compound, space group, case, method, remark, calculated band-gap energy [eV], measured
Ca2N, Fd-3m, -, HSE06, -, 0.00, -
altaite (PbTe), -, +1.5% uniaxial deformation along [110], AM05, -, 0.69, "unstrained PbTe (rock salt, Fm-3m): band gap = 0.19 eV (4 K, earlier experiment)"
CuPt-ordered InGaP2, R3m, -, DD-RSH-CAM with spin-orbit coupling, -, 1.52, "band gap = 1.8 eV (spontaneously ordered sample, approximate value)"
C5H6ClCrNO3, Cc, -, HSE06, -, 4.22, -
HgZnS2, R3m, -, HSE06, -, 1.39, -
Sc2TiMgN, P4/mmm, -, r²SCAN+D3(BJ), -, 0.00, -
PdPtF6, P2_1/c, -, HSE06, -, 3.07, -
chrysoberyl (BeAl2O4), -, -, HSE06, -, 8.38, "band gap = 9.0 eV (chrysoberyl, single crystal)"
Ag3Pd3InSb, Imm2, "(010)-plane biaxial strain: +2.4%, cell clamped out of plane", HSE06, -, 0.00, -
BiTeS, C2/m, -, HSE06, -, 0.09, -
Hf3Sc5In, Imm2, -, r2SCAN, -, 0.00, -
Sm2Zr2O5SeS, P4/nmm, -, HSE06, 4f levels left out, 2.66, -
Cu4TiSe4, I-42m, -, HSE06, -, 2.09, "Cu4TiSe4 (cubic, sulvanite-related 2x2x2 superstructure, F-43c): band gap = 1.15 eV (film, spectroscopic ellipsometry)"
Tl2PdF8, C2/m, -, HSE06, -, 1.80, -
chalcopyrite ZnSnP2, -, "biaxial ε∥ = -1%, (001) plane", B3LYP, -, 1.98, "unstrained ZnSnP2 (I-42d): band gap = 1.69 eV (295 K, band-to-band photoluminescence)"
BaMgSbH, P3m1, -, r²SCAN+rVV10, -, 2.03, -
Ag8Ir8O27, P-4m2, -, r2SCAN, -, 0.00, -
BaCr2H6, Cmmm, -, HSE06, -, 0.72, -
La3Cu7Si4, C2/m, -, HSE06, -, 0.00, -
Sc3AsSeS, Imm2, "biaxial ε∥ = -1.5%, (001) plane", HSE06, -, 0.00, -
Ca2Cu4GeSb3, P-4m2, -, r2SCAN, -, 0.00, -
CrP2, P-6m2, -, MS2, -, 0.24, -
FeAl6Ge2, P-62m, "(10-10) surface, thickness t = 11.7 Å", HSE12, -, 0.00, -
Li2Ca3Zn2P4, P-3m1, -, HSE06, -, 1.54, -